Simulation summary

We ran PBEsol on NbTaHf in Imma (on the lattice of HfTaW) (remark: doubtful) and found that its electrical resistivity at 300 K is 74.9 uOhm cm.
When C6H15ClN2O in P2_1 is calculated with r2SCAN+rVV10, the EFG tensor eigenvalue V_zz for O is -13.3 ×10²¹ V/m², the O quadrupolar asymmetry parameter η_Q is 0.51, the O NQCC (absolute value) is 8.25 MHz, the highest pure quadrupole resonance frequency of oxygen is 2.36 MHz, the EFG tensor eigenvalue V_zz for Cl is -3.37 ×10²¹ V/m² and the Cl quadrupolar asymmetry parameter η_Q is 0.42.
When lithium superoxide (LiO2) in Fm-3m is calculated with HSE06, the cell volume per atom is 7.8 Å3/atom. Measurements on it find a volume of 8.59 Å³/atom (diffraction).
When TlK2NaBr4 in Cmmm is calculated with LAK, the E_form is -1.84 eV/atom.
We ran r2SCAN on a ScB12 contact to α-Ga2O3 (0001) and found that its interfacial energy is -1.35 J m⁻².
When Ti3CrSe6 in R-3 is calculated with r2SCAN, the ρλ along the worst axis is 135 ×10⁻¹⁶ Ω m².
When positive charge carriers (holes) in hafnium pentatelluride (HfTe5) in Cmcm is calculated with HSE06 + spin-orbit coupling, the Seebeck coefficient α for a doping density of 1e+18/cm³ at 600 K is -77 μV/K, the Seebeck coefficient α for a doping density of 1e+19/cm³ at 600 K is 4 μV/K and the Seebeck coefficient α for a doping density of 1e+20/cm³ at 600 K is 118 μV/K.
When interstitial Li in amorphous GeO2 is calculated with HSE06 (remark: this method missed its lab check; a learned potential made the glass), the spread (1σ) across sites of the vertical defect level above E_v for charge 0 to +1 is 0.38 eV.
We ran r2SCAN+rVV10 on Sn4GeTe5 in I4 and found that its energy above the convex hull is 15 meV per atom, its E_coh is 3.27 eV/atom, its ρ is 6.37 g/cc and its E_form (SOC) is -0.214 eV/atom.
We ran r2SCAN+rVV10 on Th3Y in C2/m and found that its compression modulus is 51 GPa.
We ran r2SCAN on La2AlLuO6 in Pm (+2% uniaxial strain along [001], other dimensions held) (remark: doubtful) and found that its harmonic mean of the directional hole effective masses is 3.125 m_e.
When electrons in Cs3Bi in Fm-3m is calculated with r2SCAN + spin-orbit coupling (remark: The undoped crystal's own electrons and holes change the coefficient by 10 μV/K or more up to 10¹⁸ per cm³ at 900 K, and the second set's often at heavier doping and lower temperature too. Those values hang on the gap, and on giving electrons and holes the same relaxation time. r2SCAN usually makes a gap too narrow. HSE06 gives these bands a gap of 0.54 eV), the largest ratio of power factor to scattering time at room temperature is 8.7 ×10¹⁰ W/(m K² s), the largest ratio of power factor to scattering time at 600 K is 31 ×10¹⁰ W/(m K² s) and the largest ratio of power factor to scattering time at 900 K is 63 ×10¹⁰ W/(m K² s).
We ran r2SCAN on Al3AgSr2Ge4 in P-4m2 and found that its number of electrons in occupied 4p states per Ge atom is 3.3 and its occupied Ge 4p band center relative to the Fermi level is -3.22 eV.
When In2Pt9Cr in P4/mmm is calculated with r2SCAN + spin-orbit coupling, the MAE per unit volume is -0.035 MJ/m³ and the magneto-crystalline anisotropy energy E_MCA is -0.041 meV per magnetic atom.
We ran r2SCAN+rVV10 on the (010) facet of Sb2F7 in P2_1/m (F termination above Sb) and found that its surface energy γ is 0.31 J m⁻².
When AlY2Si3 in Fmmm is calculated with r2SCAN, the average volume of yttrium atoms by Bader partitioning is 16.0 Å^3, the average volume of aluminum atoms by Bader partitioning is 11.9 Å^3 and the average volume of silicon atoms by Bader partitioning is 24.6 Å^3.